DFT results

## Au2 Ga2 Y1 (I4/mmm), Li-on-Ga substitution (Li_Ga), on 1 of 10 sublattice sites
PBEsol results
substitution energy: -0.16 eV

## Au6Zn5Al (C2/m)
r2SCAN results
states at the Fermi level per eV per atom of its element (Au 5d): 0.053
states at the Fermi level per eV per atom of its element (Zn 3d): 0.004
states at the Fermi level per eV per atom of its element (Al 3p): 0.28

## CaSc2Te4 (P2/m)
r2SCAN + spin-orbit coupling results
remark: The undoped crystal's own electrons and holes change the coefficient by 10 μV/K or more up to 10¹⁸ per cm³ at 300 K, up to 10¹⁹ at 600 K and up to 10²⁰ at 900 K, and the second set's often at heavier doping and lower temperature too. Those values hang on the gap, and on giving electrons and holes the same relaxation time. r2SCAN usually makes a gap too narrow. HSE06 gives these bands a gap of 0.54 eV
undoped Seebeck coefficient (300 K): 80 μV/K
undoped Seebeck coefficient (600 K): 24 μV/K
undoped Seebeck coefficient (900 K): 5 μV/K

## Ge1 S7 Sb4 (P-3m1)
rev-vdW-DF2 results
bulk modulus: 39 GPa

## Ca2 Ga2 O5 (Ima2), +1% (001) biaxial strain
r2SCAN results
lattice constant a: 14.77 Å
lattice constant b: 5.645 Å
lattice constant c: 5.328 Å
density: 4.480 g/cm³
mean distance to the nearest neighbour: 1.988 Å
shortest distance from Ca to its first shell of neighbours: 2.336 Å

## B14 Ca1 Mg1 (Imma), Si-on-B substitution (Si_B), 8h site at (0, 0.14, 0.38), under the most favorable growth conditions for the defect
r2SCAN with HSE06 band edges results
formation energy with Fermi level at valence band top (charge +1): 1.18 eV
formation energy with Fermi level at valence band top (charge 0): 2.92 eV

## Ag1 Bi1 O1 S1 (P4/nmm)
r2SCAN results
electron density of states mass: 0.28 m_e
effective density of conduction states at 300 K: 3.7e+18 per cm³
distance to the next conduction band: 0.44 eV
hole mass: 0.64 m_e
hole density of states mass: 2.1 m_e
effective density of valence states at 300 K: 7.7e+19 per cm³

## film of rhombohedral lanthanum aluminate (11-20) on praseodymium aluminate (10-14)
r2SCAN+rVV10 results
work of separation: 3.71 J/m²
shortest distance across: 1.89 Å
interface dipole: -0.15 eV

## ramsdellite-type TiO2, In-on-Ti substitution (In_Ti), on 1 of 8 sublattice sites
r2SCAN+rVV10 results
theoretical widest gap near the Fermi level: 2.924 eV
theoretical gap between filled and empty levels: 0.000 eV
expt.: undoped TiO2 (anatase, I41/amd): band gap 3.2 eV

## O6 Sc1 Sr2 Ta1 (I4/m)
r2SCAN results
mean electron effective mass: 0.71 electron masses

## cubic SrTiO3 (Pm-3m), +1.2% (111) biaxial strain
DD-r2SCANH results
theoretical band gap: 3.66 eV
expt.: unstrained SrTiO3 (Pm-3m): band gap 3.2 eV (powder, photoelectrochemical photocurrent spectrum)

## B4 Ta3 (Immm)
r2SCAN results
density: 13.49 g/cm³
cohesive energy: 7.77 eV/atom
states at Fermi level: 0.244 per eV per atom
expt.: density 13.6 g/cm³ (Nb3B4 type, X-ray)

## Ge1 La1 Rh1 Si2 (I4mm)
r2SCAN results
nearest neighbours (Rh–Si): 2.37 Å
nearest neighbours (Rh–Ge): 2.47 Å
nearest neighbours (La–Ge): 3.16 Å

## C1 Sc1 Sn1 Zr1 (P-3m1), Nb-on-Sc substitution (Nb_Sc), on 1 of 8 sublattice sites
PET-OMAD-S (machine-learned potential) results
substitution energy: 0.04 eV

## Ge4 Pt3 Ru1 Y2 (P-4m2), 99Ru Mössbauer spectrum
r2SCAN results
isomer shift against Ru metal (Ru): -0.52 mm/s
quadrupole coupling (Ru): -0.19 mm/s
field gradient Vzz (Ru): -2.44 ×10²¹ V/m²
field gradient's asymmetry (Ru): 0.00

## K2H4CoTe2O10 (P-1)
PBEsol results
remark: doubtful
volume: 13.0 Å³ per atom